Calculated properties

At the r²SCAN+U level, Mn2Ta2O7 [C2/m] shows an incompressibility of 105 GPa.
At the r²SCAN+U level, FeVO4·H2O [P-1] shows an incompressibility of 64 GPa.
According to PET-MAD-S 1.6 (machine-learned potential), LaAuGa2Al4 [P4/mmm] has an incompressibility of 93 GPa.
At the r²SCAN level, Zn3NiTi [Pm-3m] shows an incompressibility of 135 GPa.
According to GGA-PBEsol, Lu2O [P-3m1] has an incompressibility of 99 GPa.
At the r²SCAN level, InNi2Sc4Si4 [C2/m] shows an incompressibility of 117 GPa.
According to r²SCAN, chalcopyrite ZnGeAs2 [I-42d] has an incompressibility of 70 GPa.
According to r²SCAN, Ba2LaB18 [P4/mmm] has an incompressibility of 161 GPa.
At the SevenNet-l3i5 (machine-learned potential) level, Sn4CuPdNi2 [P-3m1] shows an incompressibility of 97 GPa.
At the r²SCAN+rVV10 level, ClO2SbF6 [P2/c] shows an incompressibility of 20 GPa.
At the r²SCAN+rVV10 level, Hf2PtS2Se4 [P3m1] shows an incompressibility of 40 GPa.
According to r²SCAN, AlCr2C MAX phase has an incompressibility of 167 GPa. Experiment gives it a bulk modulus of 138 GPa (polycrystal, ultrasonic speeds of sound).
According to r²SCAN, BaAg2SnS4 [I222] has an incompressibility of 38 GPa.
At the r²SCAN level, Ti2Lu2N3 [R-3m] shows an incompressibility of 187 GPa.
At the r²SCAN level, Ni4Ca3P4 [Immm] shows an incompressibility of 109 GPa.
At the r²SCAN level, NiCaAs [I4_1md] shows an incompressibility of 86 GPa.
At the GGA-PBEsol level, Cd2ZrSb [I-4m2] shows an incompressibility of 91 GPa.
At the PET-OMat-S (machine-learned potential) level, SnCeO4 [R-3m] (superlattice with 2/2 periodicity) shows an incompressibility of 175 GPa.
At the r²SCAN+U level, Fe2K6O5 [Cm] shows an incompressibility of 35 GPa.
According to PET-OMAD-S (machine-learned potential), SrScGa [P4/nmm] has an incompressibility of 38 GPa.
According to SevenNet-0 (machine-learned potential), Al2CuNi3Hf2 [P3m1] has an incompressibility of 153 GPa.
According to SevenNet-0 (machine-learned potential), AuIrPdTi [I-4m2] has an incompressibility of 201 GPa.
According to r²SCAN, Ga3AuSc4 [Pmm2] has an incompressibility of 86 GPa.
According to r²SCAN, Sc3GeN [P4/mbm] has an incompressibility of 121 GPa.